KAuO2 (potassium aurate(III)) in Pmmm, No. 47; HSE; computed electronic band gap: 2.88 eV
Hg2TiTe4 in I-4; HSE06 with spin-orbit coupling; computed electronic band gap: 0.66 eV
CsTlI2 in Fm-3m; HSEsol; computed electronic band gap: 3.54 eV
LaAgO2 in R-3m, No. 166; DD-r²SCANH with spin-orbit coupling; computed electronic band gap: 3.54 eV
Rb2SiCl6 in Fm-3m, No. 225; DD-r²SCANH with spin-orbit coupling; computed electronic band gap: 6.28 eV
beta-GaAlO3; GGA-PBE; computed electronic band gap: 2.99 eV [expt.: GaAlO3 (alloy, R-3c): band gap = 6.45 eV (film, XPS energy-loss onset)]
(110) IrNi2Au surface in Pmmm, No. 47, 4.3 Å film; GGA-PBE; computed electronic band gap: 0.00 eV
MgNiF4 in Cmmm, No. 65; r²SCAN+U; computed electronic band gap: 5.26 eV